Simulation summary

Ta2WSi6 (C222) by DFT-HSE06 -> atomic volume 14.0 A^3/atom
monoclinic NbMoCu2Al4 (C2) by DFT-HSE06 -> calculated electronic band gap 0.00 eV
hexagonal ThFeCo4 (10-10) surface (P-6m2) by DFT-r2SCAN (remark: on the ThCo side of (10−10), next to Co and Th) -> adsorption energy ΔE_ads of NH3 dissociated into neighboring fragments, calculated with r2SCAN -2.20 eV
tetragonal ordered Ta0.5Nb0.5Mn (P4/mmm) by DFT-r2SCAN -> ΔH_f -0.05 eV atom⁻¹
hexagonal UPtAl (10-10) surface (P-62m), film thickness 5.9 Å by DFT-PBEsol -> calculated electronic band gap 0.00 eV; vs experimental value: bulk UPtAl (P-62m): band gap = 0 eV (a metal, no gap)
KAuI2Br (I4/mmm) by r2SCAN+rVV10 -> E_hull 54 meV atom⁻¹, cohesive energy 2.59 eV atom⁻¹, mass density 5.16 g/cm³, energy of formation including the spin-orbit interaction -0.751 eV atom⁻¹
RbSnCl2F (P21/m), 119Sn Mössbauer spectrum by r2SCAN+rVV10 -> Sn Mössbauer isomer shift with respect to CaSnO3 or SnO2 3.67 mm/s, QS(Sn) 1.61 mm/s, V_zz at the Sn nucleus -19.3 ×10²¹ V/m², Sn quadrupolar asymmetry parameter η_Q 0.18
orthorhombic FrOH·H2O (Cmc21) by DFT-r2SCAN -> V_zz at the Fr nucleus -5.41 ×10²¹ V/m², Fr quadrupolar asymmetry parameter η_Q 0.76
monoclinic La2ZnTiO6 (P21/c) by DFT-r2SCAN -> Fröhlich polaron coupling constant for holes 2.62, hole polaron binding energy 191 meV, polaron mass for holes 1.9 mₑ, effective longitudinal optical phonon frequency 71 meV
Fe2Si (Cmcm) by DFT-r2SCAN -> mean Fe Bader volume 10.8 Å³, mean Si Bader volume 12.6 Å³
antiperovskite Mn3IrN (Pm-3m) by DFT-r2SCAN -> mean Mn Bader volume 9.7 Å³, mean Ir Bader volume 22.4 Å³, mean N Bader volume 9.1 Å³
trigonal Sc2PBr2 (P-3m1) by r2SCAN+rVV10 -> optical dielectric constant (real part, 633 nm) 6.4, imaginary part of the dielectric function at 633 nm 5.1
orthorhombic Ga2STe2 (100) surface (Imm2), film thickness 12.3 Å by DFT-HSE06 -> mean nearest-neighbour (NN) spacing 2.370 Å, film thickness (nucleus to nucleus) 11.48 Å, smallest interatomic separation 2.207 Å
Sc2CF2 (P-3m1) by r2SCAN and r2SCAN+rVV10 -> high-frequency dielectric constant ε_∞ 6.59, lattice contribution to the static dielectric constant 17.2, optical index n 2.57, optical anisotropy Δn 0.936, normal-incidence reflectivity from ε_∞ 0.193, clamped-ion polarisability 9.44 Å³ per formula unit
Ca3VN3 (Cmcm) by DFT-HSE06 -> calculated electronic band gap 1.90 eV
rutile SnO2 (P42/mnm), F on O's site next to N on O's site by DFT-r2SCAN -> metastable transition level ε(4+/3+) measured from the VBM -0.42 eV